monoclinic H2CdO2, under biaxial strain of +3% in the (001) plane
functional: BEEF-vdW
volume: 11 Å³/atom
experiment: unstrained H2CdO2 (Cm): volume 9.85 Å³/atom (diffraction)

Cs2CmCl8 (C2/m)
functional: r²SCAN+rVV10
volume: 34 Å³/atom

In2B3NSb4 (R3m)
functional: SOGGA
volume: 19 Å³/atom

Rh2CrAl (Fm-3m)
functional: r2SCAN meta-GGA
volume: 14 Å³/atom